r²SCAN predicts that KGdPt6B2 (P6/mmm) has a volume of 19.9 Å³ per atom. PBEsol predicts that TaNb$_{2}$CN$_{2}$ (Immm, no. 71) has a volume of 10.7 Å³ per atom. PBE predicts that ZrMoN$_{2}$ (P$\bar{3}$m1, no. 164) (biaxially strained by +1% in the (11$\bar{2}$0) plane) has a volume of 11.3 Å³ per atom. r²SCAN+U gives Li$_{2}$Fe$_{4}$O$_{7}$ (C2, no. 5) a volume of 12.3 Å³ per atom. rev-vdW-DF2 gives TlAl3P2Se2 (I-4m2) a volume of 23.5 Å³ per atom. r²SCAN predicts that WC-type niobium(III) nitride (-1% uniaxial deformation along [11$\bar{2}$0]) has a volume of 10.8 Å³ per atom. In the lab, unstrained NbN (P-6m2) shows a volume of 10.44 Å³/atom (diffraction). GFN1-xTB (tight binding) predicts that platinous sulfide (P4$_{2}$/mmc, no. 131) (biaxially strained by -2% in the (001) plane) (remark: doubtful: it relaxed to a cell whose proportions differ from the given one's by over 8%) has a volume of 18.3 Å³ per atom. Measurements on unstrained PtS (P42/mmc) find a volume of 18.36 Å³/atom (diffraction). MACE-MPA-0 (machine-learned potential) predicts that TaNbRu2 (P4/mmm) has a volume of 16.2 Å³ per atom.